When intermetallic HfZrIr (space group Pnma) is calculated with DFT (r2SCAN), the N_5d(E_F) of Hf in states/(eV·Hf atom) is 0.70, the N_4d(E_F) of Zr in states/(eV·Zr atom) is 0.79 and the N_5d(E_F) of Ir in states/(eV·Ir atom) is 0.25. When F-43m ZnSe(110) on I4mm BaSrTi2O6(100) [perovskite (110)] is calculated with r2SCAN+rVV10 with HSE06 band edges, the valence-band edge of the film above that of the substrate is 2.72 eV and the conduction-band edge of the film above that of the substrate is 1.76 eV. We ran DFT (r2SCAN) on NiIrS₄ (nickel iridium sulfide) (space group P2₁/c) and found that its second-order elastic constant C44 is 83.7 GPa, its second-order elastic constant C55 is 71.2 GPa, its second-order elastic constant C66 is 77.2 GPa, its second-order elastic constant C15 is 2.1 GPa, its second-order elastic constant C25 is -3.4 GPa and its second-order elastic constant C35 is -22.0 GPa. When Sr(N₃)Cl (space group P2₁/m) is calculated with DFT (r2SCAN), the E_g (r2SCAN, no SOC) is 4.71 eV. We ran DFT (r2SCAN) on Na₅Eu₄Si₄O₁₆F (space group I4̄) (temp. 300 K) and found that its median speed of heat-carrying phonons is 2.5 km/s. When the P_{In}–N_{P} pair in zinc-blende InP (space group F4̄3m) is calculated with hybrid DFT (HSE06), the defect magnetic moment μ in the q = +2 state is 0 μB and the defect magnetic moment μ in the q = 0 state is 0 μB. When NaKS (space group P4/nmm) is calculated with PET-OMAD-S (machine-learned potential) (remark: without LO-TO splitting), the ω_max(Γ) is 252 cm⁻¹. When Zr₃Rh₄As₄ (zirconium rhodium arsenide) (space group Pm) is calculated with DFT (r2SCAN), the N_4d(E_F) of Zr in states/(eV·Zr atom) is 0.80, the N_4d(E_F) of Rh in states/(eV·Rh atom) is 0.73, the N_4s(E_F) of As in states/(eV·As atom) is 0.023 and the N_4p(E_F) of As in states/(eV·As atom) is 0.31. We ran DFT (r2SCAN) on Sr₂(PO₄)I (space group P2₁/c) and found that its formation energy per atom is -2.96 eV/atom. When NiNbO₄ (nickel niobium oxide) (space group C2/m) is calculated with DFT (r2SCAN), the bulk elastic modulus is 171 GPa. When La₃CoIn₃Ge₂ (lanthanum cobalt indium germanide) (space group P6̄2m) is calculated with DFT (r2SCAN), the absolute value of the nuclear quadrupole coupling constant of cobalt is 64.8 MHz, the highest NQR transition frequency for Co is 13.9 MHz, the EFG V_zz (In) is -12.7 ×10²¹ V/m², the In-site field-gradient asymmetry parameter is 0.03, the absolute value of the nuclear quadrupole coupling constant of indium is 236 MHz and the highest NQR transition frequency for In is 39.4 MHz. When Rb₂MgCdCl₆ (rubidium magnesium cadmium chloride) (space group R3̄m) is calculated with r2SCAN+rVV10, the rubidium 4p occupation number per atom is 6.0, the centre of gravity of the occupied Rb 4p states with respect to the top of the valence band is -8.63 eV, the cadmium 4d occupation number per atom is 10, the centre of gravity of the occupied Cd 4d states with respect to the top of the valence band is -6.53 eV, the chlorine 3p occupation number per atom is 5.7 and the centre of gravity of the occupied Cl 3p states with respect to the top of the valence band is -1.23 eV. We ran DFT (r2SCAN) on intermetallic BaCu₂Ga (space group R3̄m) and found that its reflection dip wavelength λ_dip is 400 nm and its reflectance at the dip is 24 %. We ran DFT (r2SCAN) on intermetallic Sc₂Mg₃Ni₂ (space group Cmmm) and found that its N_3d(E_F) of Sc in states/(eV·Sc atom) is 0.65 and its N_3d(E_F) of Ni in states/(eV·Ni atom) is 0.33. When VWN (vanadium tungsten nitride) (space group P4/nmm) is calculated with DFT (r2SCAN), the formation energy per atom is -0.71 eV/atom. We ran DFT (r2SCAN) on sodalite-type Li₄Al₃Ge₃O₁₂Br and found that its elastic shear modulus is 30.1 GPa, its Young's modulus E is 76.6 GPa, its lateral contraction ratio ν is 0.27, its theoretical density is 3.08 g/cm3, its bulk modulus −V(∂P/∂V) is 55.6 GPa and its universal elastic anisotropy index is 0.67. We ran PET-OMat-S (machine-learned potential) on Cd₂ZnSSe₂ (space group Cmc2₁) (+2.4% strain applied along the [100] axis) and found that its total energy per atom referenced to zero strain is 2.386 meV/atom and its uniaxial stress (+ tensile, − compressive) is 1.214 GPa. When a thin film exposing the (110) face of intermetallic PtPdCu₂ (thickness ~8 Å, Ag replacing the outermost Cu atoms) is calculated with DFT (PBEsol), the avg. NN distance r_NN is 2.593 Å, the z_max − z_min of the atomic positions is 7.451 Å and the substituent–host nearest-neighbor distance in the film is 2.685 Å. We ran MACE-MPA-0 (machine-learned potential) on Cu₃TaS₃Te (space group R3m) (+2% strain applied along the [11̄00] axis) and found that its total energy per atom referenced to zero strain is 1.428 meV/atom and its uniaxial stress (+ tensile, − compressive) is 1.001 GPa. When C₈H₉N₃O₂ (space group P1̄) is calculated with r2SCAN + spin-orbit coupling, the SOC-induced valence-band spin splitting is 0.00 meV, the coefficient α of the SOC-induced valence-band spin splitting is 0.00 eV Å, the conduction-electron spin splitting is 0.00 meV and the k-linear conduction-band spin-splitting coefficient is 0.00 eV Å. We ran DFT (r2SCAN) on intermetallic Hf₂Ag₃ (space group P4/nmm) and found that its ⟨q_Bader⟩(Hf) is 1.18 e and its ⟨q_Bader⟩(Ag) is -0.77 e. When K2PdP2 (space group Cmcm) is calculated with HSE06 + spin-orbit coupling, the n_i(900 K) is 1.2e+16 cm^-3. When intermetallic CuAu₂Sn₄ (space group C2/m) is calculated with DFT (r2SCAN), the Im ε_inter at ħω = 3 eV is 9.5 and the Im ε_inter at ħω = 5 eV is 4.1. We ran DFT (r2SCAN) on Y₂Sc₂Si₂O (space group I4/mmm) and found that its second-order elastic constant C11 is 206 GPa, its second-order elastic constant C12 is 66.6 GPa, its second-order elastic constant C13 is 48.0 GPa, its second-order elastic constant C33 is 167 GPa, its second-order elastic constant C44 is 55.3 GPa and its second-order elastic constant C66 is 89.2 GPa. When intermetallic Sc₅NiIn₄ (space group P4/mmm) is calculated with DFT (r2SCAN), the reflectance at 450 nm is 49 %, the reflectance at 550 nm is 47 %, the reflectance at 633 nm is 44 % and the reflectance at 650 nm is 44 %. We ran r2SCAN+rVV10 on C4H8N4O2 (space group P-1) and found that its electron effective mass is 3.30 m0. We ran hybrid DFT (HSE06) on a Siᵢ center in Al₄SiO₈ (space group C2/m) and found that its (4+/2+) charge transition level above the VBM is 2.89 eV, its (4+/2+) charge transition level below the CBM is 3.74 eV, its (2+/0) charge transition level above the VBM is 4.19 eV, its (2+/0) charge transition level below the CBM is 2.44 eV, its (0/1-) charge transition level above the VBM is 5.87 eV and its (0/1-) charge transition level below the CBM is 0.76 eV. We ran DFT (r2SCAN) on HfO₂ (hafnium oxide) (space group Pa3̄) (keeping the RuO₂ lattice) (remark: without LO-TO splitting) and found that its ω_max(Γ) is 888 cm⁻¹. When unstrained HfO2 (P21/c) is measured, the highest zone-centre phonon is 773 cm⁻¹ (Raman scattering). When a v_{B} center in Pr₂MoB₂O₉ (space group P1̄) (on the 2i (0.24, 0.75, 0.84) site) is calculated with r2SCAN with HSE06 band edges (remark: further charges may be stable), the emission FWHM at 300 K for hole capture in charge state -3 is 0.56 eV. We ran r2SCAN+SOC on CrTe₂ (chromium telluride) (space group C2/m) (uud state) and found that its electronic DOS in a window of about ±0.4 eV centered on the Fermi energy is 0.495 states/eV per atom, its max. atomic spin moment m_s is 3.013 μB and its maximum on-site orbital magnetic moment (absolute value) is 0.013 μB. We ran DFT (r2SCAN) on a (101̄2)-oriented TiTa₂CN₂ surface (space group P6₃/mmc) and found that its electron work function is 4.38 eV. We ran MACE-MPA-0 (machine-learned potential) on Y₂Au₃Si (yttrium gold silicide) (space group Pmm2) (remark: without LO-TO splitting) and found that its ω_max(Γ) is 298 cm⁻¹.